Task: estimate the MACE-MPA-0 (machine-learned potential) result for Mo$_{3}$B$_{4}$ [Immm, #71].
Answer: average volume per atom 9.7 Å³ per atom

Q: What does PBEsol give for Cr5B3 [I4/mcm] (+1.5% biaxial strain in the (001) plane)?
A: The average volume per atom is 9.1 Å³ per atom.
Experimentally, unstrained Cr5B3 (I4/mcm) has a volume of 9.91 Å³/atom (diffraction).

Task: estimate the r2SCAN+SOC result for K4Br2IClF4 [Amm2].
Answer: average volume per atom 24.4 Å³ per atom

Task: estimate the PBEsol result for Rb$_{2}$HgGeSe$_{4}$ [I-42m, #121].
Answer: average volume per atom 28.9 Å³ per atom

Q: What does vdW-DF-cx give for rubidium lithium molybdate [P31c, #159]?
A: The average volume per atom is 18.2 Å³ per atom.

Task: estimate the r2SCAN+rVV10 result for C$_{2}$H$_{6}$O$_{6}$P$_{2}$Pu [P2$_{1}$/c, #14].
Answer: average volume per atom 11.6 Å³ per atom

Q: What does rev-vdW-DF2 give for r-BN [R3m] (-0.75% biaxial strain in the (0001) plane)?
A: The average volume per atom is 8.8 Å³ per atom.
In the lab, unstrained BN (F-43m) shows a volume of 5.91 Å³/atom (diffraction).

Task: estimate the PBEsol result for Ni$_{3}$Sn$_{4}$ [C2/m, #12].
Answer: average volume per atom 17.5 Å³ per atom
Experiment gives Ni3Sn4 (C2/m) a volume of 17.86 Å³/atom (diffraction).

Task: estimate the HSE06+D3(BJ) result for tantalum(IV) sulfide [R-3m, #166].
Answer: average volume per atom 18.4 Å³ per atom
As measured, TaS2 (Fmm2) has a volume of 35.06 Å³/atom (diffraction).

Task: estimate the r2SCAN+rVV10 result for ordered Ba$_{0.5}$Sr$_{2.5}$Bi$_{2}$ [C2/m, #12].
Answer: average volume per atom 41.3 Å³ per atom

Task: estimate the r2SCAN result for half-Heusler ScNiSb [F-43m, #216].
Answer: average volume per atom 18.7 Å³ per atom

Task: estimate the r2SCAN result for TiNb2 [Fd-3m].
Answer: average volume per atom 18.7 Å³ per atom